Calculated properties

GGA-PBEsol predicts that α-MgH2 (applied [001]–[100] shear of +4.5%) has a shear modulus (Hill average) of 32.30 GPa, a Young's modulus (Hill average) of 80.16 GPa, an energy relative to the unstrained cell of 2.310 meV/atom, a shear stress of 1.635 GPa and a Poisson's ratio (Hill average) of 0.241.
GGA-PBEsol predicts that wurtzite InN (P63mc) has a shear modulus (Hill average) of 54.20 GPa, a Young's modulus (Hill average) of 143.6 GPa, an elastic constant C11 of 215.8 GPa, an elastic constant C12 of 107.7 GPa, an elastic constant C13 of 88.94 GPa and an elastic constant C33 of 223.0 GPa. Experimentally, it has a C12 of 104 GPa (wurtzite, 300 K). Experimentally, InN (P63mc) has a C11 of 225 GPa (film, grazing-incidence inelastic x-ray scattering), a C13 of 108 GPa (film, grazing-incidence inelastic x-ray scattering) and a C33 of 265 GPa (film, grazing-incidence inelastic x-ray scattering).
PET-OMAD-S (machine-learned potential) predicts that MgZnO2 (P3m1) has a shear modulus (Hill average) of 40.64 GPa, a Young's modulus (Hill average) of 110.3 GPa, an elastic constant C11 of 193.8 GPa, an elastic constant C12 of 111.8 GPa, an elastic constant C13 of 96.91 GPa and an elastic constant C33 of 165.2 GPa.
GGA-PBEsol predicts that Al2S3 (Cc) has a shear modulus (Hill average) of 23.95 GPa, a Young's modulus (Hill average) of 58.01 GPa, a Poisson's ratio (Hill average) of 0.211, a longitudinal speed of sound in a polycrystal of 5.277 km/s and a transverse speed of sound in a polycrystal of 3.193 km/s.
PET-OMAD-S (machine-learned potential) gives HfTi3B8 (P6/mmm) a shear modulus (Hill average) of 232.6 GPa, a Young's modulus (Hill average) of 518.4 GPa, an elastic constant C11 of 588.4 GPa, an elastic constant C12 of 41.11 GPa, an elastic constant C13 of 93.85 GPa and an elastic constant C33 of 399.1 GPa.
PET-MAD-S 1.6 (machine-learned potential) gives TiInN2 (P4/mmm) ((1,1) superlattice) a shear modulus (Hill average) of 120.1 GPa, a Young's modulus (Hill average) of 304.3 GPa, a Poisson's ratio (Hill average) of 0.267, a longitudinal speed of sound in a polycrystal of 7.292 km/s, a transverse speed of sound in a polycrystal of 4.114 km/s and an elastic Debye temperature of 609.8 K.
GGA-PBEsol gives CaZn2P2 (P-3m1) a shear modulus (Hill average) of 48.58 GPa, a Young's modulus (Hill average) of 119.8 GPa, an elastic constant C11 of 161.2 GPa, an elastic constant C12 of 41.96 GPa and an elastic constant C13 of 36.21 GPa.
MACE-MPA-0 (machine-learned potential) predicts that NaAgCl2 (P4/mmm) (1 + 1 superlattice) has a shear modulus (Hill average) of 10.45 GPa, a Young's modulus (Hill average) of 28.19 GPa, a Poisson's ratio (Hill average) of 0.349, a longitudinal speed of sound in a polycrystal of 3.490 km/s, a transverse speed of sound in a polycrystal of 1.682 km/s and an elastic Debye temperature of 198.9 K.
GGA-PBEsol gives rock-salt NbC (Fm-3m) a shear modulus (Hill average) of 206.2 GPa, a Young's modulus (Hill average) of 509.5 GPa, an elastic constant C11 of 680.7 GPa, an elastic constant C12 of 141.4 GPa, an elastic constant C44 of 172.1 GPa and a highest zone-centre vibration of the computed cell of 593.2 cm⁻¹. In experiments on NbC (Fm-3m), the shear modulus is 198 GPa (room-temperature experiment of Brown et al. 1966), the Young's modulus is 580 GPa, the C11 is 620 GPa (rock salt, single crystal), the C12 is 200 GPa (rock salt, single crystal) and the C44 is 150 GPa (rock salt, single crystal).
GGA-PBEsol gives Sr2TiPbO6 (P4/mmm) a shear modulus (Hill average) of 83.09 GPa, a Young's modulus (Hill average) of 207.1 GPa, an elastic constant C11 of 270.4 GPa, an elastic constant C12 of 69.79 GPa and an elastic constant C13 of 67.78 GPa.
PET-OMAD-S (machine-learned potential) gives In2AlNAs2 (I-4m2) a shear modulus (Hill average) of 36.20 GPa, a Young's modulus (Hill average) of 93.93 GPa, an elastic constant C11 of 140.3 GPa, an elastic constant C12 of 35.59 GPa, an elastic constant C13 of 59.56 GPa and an elastic constant C33 of 106.3 GPa.
r2SCAN meta-GGA gives HgZnSSe (Pmm2) a shear modulus (Hill average) of 20.87 GPa, a Young's modulus (Hill average) of 56.31 GPa, a Poisson's ratio (Hill average) of 0.349, a longitudinal speed of sound in a polycrystal of 3.732 km/s and a transverse speed of sound in a polycrystal of 1.798 km/s.
GGA-PBEsol predicts that ZnTe (R3m) has a shear modulus (Hill average) of 24.43 GPa, a Young's modulus (Hill average) of 63.18 GPa, an energy relative to the wurtzite structure of -4.70 meV/atom, a Poisson's ratio (Hill average) of 0.293, a longitudinal speed of sound in a polycrystal of 3.816 km/s and a transverse speed of sound in a polycrystal of 2.064 km/s. As measured, ZnTe (F-43m) has a shear modulus of 23.5 GPa, a Young's modulus of 61.1 GPa, a Poisson's ratio of 0.3 (isotropic average of measured elastic constants) and a longitudinal speed of sound of 3.8 km/s (298 K).
PET-OMAD-S (machine-learned potential) gives CaCd2As2 (P-3m1) a shear modulus (Hill average) of 29.61 GPa, a Young's modulus (Hill average) of 75.05 GPa, an elastic constant C11 of 107.3 GPa, an elastic constant C12 of 41.61 GPa, an elastic constant C13 of 29.77 GPa and an elastic constant C33 of 76.85 GPa.
PET-OMAD-S (machine-learned potential) predicts that SrGaSiH (P3m1) has a shear modulus (Hill average) of 38.60 GPa, a Young's modulus (Hill average) of 92.88 GPa, an elastic constant C11 of 133.0 GPa, an elastic constant C12 of 35.83 GPa, an elastic constant C13 of 26.06 GPa and an elastic constant C33 of 62.02 GPa.
MACE-MPA-0 (machine-learned potential) predicts that TiWC (P3m1) has a shear modulus (Hill average) of 110.9 GPa, a Young's modulus (Hill average) of 291.5 GPa, an elastic constant C11 of 450.1 GPa, an elastic constant C12 of 182.2 GPa, an elastic constant C13 of 152.3 GPa and an elastic constant C33 of 487.0 GPa.
GGA-PBEsol predicts that 2H delafossite CuInO2 has a shear modulus (Hill average) of 36.53 GPa, a Young's modulus (Hill average) of 100.5 GPa, an elastic constant C11 of 179.1 GPa, an elastic constant C12 of 78.14 GPa and an elastic constant C13 of 108.3 GPa.
DFT-LDA predicts that diamond cubic Si (Fd-3m) has a shear modulus (Hill average) of 65.57 GPa, a Young's modulus (Hill average) of 160.5 GPa, an elastic constant C11 of 163.7 GPa, an elastic constant C12 of 63.31 GPa and an elastic constant C44 of 78.43 GPa. As measured, it has a shear modulus of 63.7 GPa (300 K, sqrt(C44(C11-C12)/2) from single-crystal constants), a Young's modulus of 160 GPa (roughly), a C11 of 165.6 GPa (cubic, single crystal), a C12 of 63.9 GPa (cubic, single crystal, 298 K) and a C44 of 80 GPa (cubic).
PET-OMAD-S (machine-learned potential) predicts that rock-salt ZrC (P = 8 GPa) has a shear modulus (Hill average) of 152.4 GPa, a Young's modulus (Hill average) of 376.5 GPa, an elastic constant C11 of 540.6 GPa, an elastic constant C12 of 85.06 GPa, an elastic constant C44 of 115.9 GPa and a Poisson's ratio (Hill average) of 0.235. When ZrC (Fm-3m) at ambient pressure is measured, the shear modulus is 172 GPa (single crystal, 298 K), the Young's modulus is 400 GPa (ceramic, typical value) and the C12 is 98.7 GPa (single crystal, 298 K, carbon-deficient, ZrC0.89 to ZrC0.94). When ZrC (cubic, Fm-3m) at ambient pressure is measured, the Poisson's ratio is 0.196 (polycrystal, 293 K). When ZrC (rock salt (B1), Fm-3m) at ambient pressure is measured, the C11 is 470 GPa. When ZrC (rock salt, Fm-3m) at ambient pressure is measured, the C44 is 159.3 GPa (single crystal).
GGA-PBEsol predicts that B1 RbCl has a shear modulus (Hill average) of 8.47 GPa, a Young's modulus (Hill average) of 21.79 GPa, an elastic constant C11 of 40.15 GPa, an elastic constant C12 of 5.41 GPa and an elastic constant C44 of 5.00 GPa. In the lab, it shows a shear modulus of 7.5 GPa (cubic, 293 K, polycrystalline average calculated from single-crystal elastic data), a Young's modulus of 19.73 GPa (NaCl structure, polycrystal, 298 K, Voigt-Reuss-Hill average of single-crystal constants, from single-crystal elastic constants), a C11 of 36.09 GPa (single crystal, 304 K), a C12 of 6.15 GPa (NaCl structure, single crystal, 298 K, adiabatic, ultrasonic) and a C44 of 4.7 GPa (cubic, 298 K).
r2SCAN+D3(BJ) predicts that trigonal Se (P3121) has a shear modulus (Hill average) of 10.91 GPa, a Young's modulus (Hill average) of 27.54 GPa, an energy relative to the P3221 structure of -0.01 meV/atom and a Poisson's ratio (Hill average) of 0.263. When Se (P3121) is measured, the shear modulus is 6.6 GPa (trigonal gray, polycrystal), the Young's modulus is 23.4 GPa (hexagonal, isotropic average of single-crystal elastic constants, ultrasonics) and the Poisson's ratio is 0.27 (trigonal, isotropic value calculated from elastic data).
GGA-PBEsol predicts that ordered Mg0.5Cd0.5Se (R-3m) has a shear modulus (Hill average) of 36.44 GPa, a Young's modulus (Hill average) of 92.79 GPa, an elastic constant C11 of 117.9 GPa, an elastic constant C12 of 41.30 GPa and an elastic constant C13 of 45.41 GPa.
PET-OMAD-S (machine-learned potential) predicts that fluorite-type SrCl2 (Fm-3m) has a shear modulus (Hill average) of 14.50 GPa, a Young's modulus (Hill average) of 38.43 GPa, an elastic constant C11 of 70.65 GPa, an elastic constant C12 of 19.53 GPa, an elastic constant C44 of 9.74 GPa and a highest zone-centre vibration of the computed cell of 203.2 cm⁻¹. In experiments on SrCl2 (Fm-3m), the shear modulus is 14.41 GPa (fluorite, single crystal, 298 K, isotropic Hill average from single-crystal elastic constants, Brillouin scattering), the C11 is 68 GPa (fluorite, single crystal, 300 K, ultrasonic), the C12 is 16.4 GPa and the C44 is 9.45 GPa (fluorite, single crystal, 300 K, ultrasonic).
vdW-DF-cx predicts that Mg2PCl (R3m) has a shear modulus (Hill average) of 9.95 GPa, a Young's modulus (Hill average) of 26.93 GPa, an elastic constant C11 of 68.94 GPa, an elastic constant C12 of 41.73 GPa and an elastic constant C13 of 16.75 GPa.